First-principles data

According to r²SCAN+U, MnBa3Sb2O6 (P-3m1, no. 164) has a nearest-neighbour Sb–O distance of 2.02 Å, a nearest-neighbour Mn–O distance of 2.18 Å and a nearest-neighbour Ba–O distance of 2.81 Å.
According to AM05, NbMo5PtAl (Pmm2) has a theoretical bandgap of 0.00 eV.
At the HSE06 level, Al on Zn's site in Rb2ZnH4 (Pnma) shows a donor level (1+/0) above E_v of 4.08 eV, a donor ionization energy (1+/0) of 1.11 eV, an acceptor ionization energy (0/1−) of 4.32 eV and an acceptor level (0/1−) below E_c of 0.87 eV.
According to r2SCAN, PtRh3Ge2 (Pmc21, no. 26) has a volume of 14.2 Å³/atom.
At the r²SCAN shifted to the HSE06 gap level, MoCu2O4 (Fddd, no. 70) shows an index of refraction for a-polarized light (589 nm) of 2.91, a RI at 589 nm (along b) of 2.63 and a refractive index along the c axis at 589 nm of 2.98.
According to r2SCAN, ordered In0.5Al0.5P (I-42d, no. 122) (remark: signs depend on the cell's orientation) has an e14 component of the piezoelectric stress tensor of 0.04 C/m² and an e36 component of the piezoelectric stress tensor of 0.01 C/m².
According to r2SCAN, AlY2Se (Cmcm, no. 63) has an unscreened intraband plasma energy of 3.00 eV, a smallest principal value of unscreened ħω_p of 2.29 eV, a lowest volume plasmon energy E_p of 14.83 eV, a localized surface plasmon resonance quality factor −ε_1/ε_2 at 633 nm of 0.01, an α_s (opaque sample) of 52 % and a visible light transmittance of a 10 nm film of 43 %.
At the G0W0 with spin-orbit coupling level, CdLaCsTe3 (Cmcm, no. 63) shows a theoretical bandgap of 2.63 eV.
At the r²SCAN+rVV10 level, chalcopyrite GaSb0.5As0.5 shows a modulus of rigidity (G) of 40.6 GPa, an elastic modulus (E) of 101 GPa, a Poisson's ratio ν of 0.24, a theoretical density of 5.51 g/cm^3, a B of 64.3 GPa and an A_U of 0.44.
According to BLYP, Ga5NiCoLa (Imm2, no. 44) has a D(E) averaged from about 0.4 eV below to about 0.4 eV above E_F of 0.494 states/eV per atom and a ΔE_mix vs. Immm LaCo2Ga5 and Immm LaNi2Ga5 of -3.164 meV/atom.
At the r2SCAN level, Sn2Zr5Ge2 (Cmce, no. 64) shows an average interband ε₂ between 800 and 2500 nm of 29.
According to r²SCAN+rVV10, In5SnBi2 (Pbam) has a main component V_zz of the EFG tensor at Sn of 4.88 ×10²¹ V/m², an EFG asymmetry parameter η at the Sn site of 0.07, a main component V_zz of the EFG tensor at Bi of -11.3 ×10²¹ V/m², an EFG asymmetry parameter η at the Bi site of 0.66, a size of the Bi NMR quadrupolar coupling C_Q of 116 MHz and a max. NQR freq. (Bi) of 18.6 MHz.
At the r²SCAN+rVV10 shifted to the HSE06 gap level, TlAs4O6I (P6/mmm) shows a long-wavelength refractive index of 2.13, an optical permittivity ε_opt of 4.52, an optical constant n at 589 nm of 2.20, a long-wavelength Δn of 0.139, a birefringence at 589 nm of 0.160 and an Abbe number V_d of 20.
According to r²SCAN+U+rVV10 shifted to the HSE06 gap, C4H10CoKN2O7 (P2/c, no. 13) has a long-wavelength refractive index of 1.61, an optical permittivity ε_opt of 2.60, an optical constant n at 589 nm of 1.64, a long-wavelength Δn of 0.108, a birefringence at 589 nm of 0.122 and an Abbe number V_d of 40.
At the r2SCAN level, Sn3Sc5Si (P63/mcm, no. 193) shows a theoretical bandgap of 0.00 eV.
At the HSE06 level, C14H18Cl2N6O6 (P-1, no. 2) shows a theoretical bandgap of 4.38 eV.
According to r2SCAN, La2CuPtO6 (C2/m) (remark: has imaginary modes; without LO-TO splitting) has a highest phonon wavenumber at q = 0 (without LO–TO splitting) of 637 cm^-1.
At the r2SCAN level, AlInAuCa (Cmc21, no. 36) shows a volume of 21.7 Å³/atom.
At the HSE06+D3(BJ) level, a sheet of SnAsSe3 (two layers, parallel, Se over a deeper Se) shows a D(E) averaged from about 0.2 eV below to about 0.2 eV above E_F of 0.415 states/eV per atom.
According to r²SCAN+U, a neutral O vacancy in Co3O4 (Fd-3m) (O-rich) has a change in net magnetic moment of 0.0 Bohr magnetons.
At the r2SCAN level, MoSi2-type Al2Fe (I4/mmm, no. 139) (spin-unpolarized) shows a modulus of rigidity (G) of 132 GPa and an elastic modulus (E) of 312 GPa.
At the PBEsol level, FeSr2O2Cl2 (I4/mmm, no. 139) shows a bulk modulus B of 64 GPa.
At the r2SCAN level, InPd4Fe (C2/m, no. 12) shows an elastic stiffness constant C44 of 49.5 GPa, an elastic stiffness constant C55 of 30.8 GPa, an elastic stiffness constant C66 of 59.3 GPa, an elastic stiffness constant C15 of 18.5 GPa, an elastic stiffness constant C25 of -30.7 GPa and an elastic stiffness constant C35 of -10.1 GPa.
At the HSE06+BSE level, SrCd2C3N6 (C2/m) shows a ground-state direct-exciton binding energy of 0.839 eV, an optical gap (lowest bright exciton) of 3.123 eV and a n_BSE(589 nm) of 2.072.
According to r²SCAN+U, V3Mo(PO4)6 (P1) has an elastic stiffness constant C44 of 52.0 GPa, an elastic stiffness constant C55 of 46.1 GPa, an elastic stiffness constant C66 of 61.4 GPa, an elastic stiffness constant C14 of 9.4 GPa, an elastic stiffness constant C15 of -7.1 GPa and an elastic stiffness constant C16 of 1.0 GPa.
At the r²SCAN+rVV10 with HSE06 band edges level, a missing bromine atom in beta-zirconium nitride bromide (at the chemical potential limit most favorable to the defect) shows a midgap formation energy of 0.44 eV.
According to r2SCAN, In3RuSc3Ge2 (P-62m, no. 189) has an ε_2^inter(0.5 eV) of 8.4, an ε_2^inter(0.75 eV) of 15, an ε_2^inter(1 eV) of 26, an ε_2^inter(1.25 eV) of 20, an ε_2^inter(1.5 eV) of 19 and an ε_2^inter(2 eV) of 19.
At the HSE06 + SOC level, the ZnxCd1−xSe (x = 0.0625)/Hg0.1875Cd0.3125Mg0.5Se heterojunction grown on Zn0.375Cd0.625Se(001) shows a CBM of the second layer relative to the first layer of 0.261 eV, a VBM of the first layer relative to the second layer of 0.270 eV, a theoretical band gap E_g of the first layer of 1.38 eV and a theoretical band gap E_g of the second layer of 1.91 eV.
At the r²SCAN+rVV10 level, dichlorobis(hydrazine)manganese(II) (C2/m, no. 12) shows a volume of 9.6 Å³/atom. In the lab, it shows a volume of 10.02 Å³/atom (diffraction).
At the r²SCAN+rVV10 level, a-Si33.2Mg9.9O18.2N38.7 (remark: a learned potential made the glass; this method failed its lab check; its conductivities tend to be low) shows a κ_AF at 100 K of 0.485 W m⁻¹ K⁻¹, a κ_AF at 150 K of 0.764 W m⁻¹ K⁻¹, a κ_AF at 200 K of 0.972 W m⁻¹ K⁻¹, a κ_AF at 250 K of 1.13 W m⁻¹ K⁻¹, a κ_AF at 400 K of 1.39 W m⁻¹ K⁻¹ and a κ_AF at 500 K of 1.49 W m⁻¹ K⁻¹.
According to r2SCAN, cubic Laves phase Ni2Yb has an average atomic basin volume of ytterbium from Bader analysis of 14.5 Å^3 and an average atomic basin volume of nickel from Bader analysis of 14.7 Å^3.
At the r²SCAN+U and HSE06 level, MoFeO4Cl (P4/nmm, no. 129) shows a static k value of 10.1.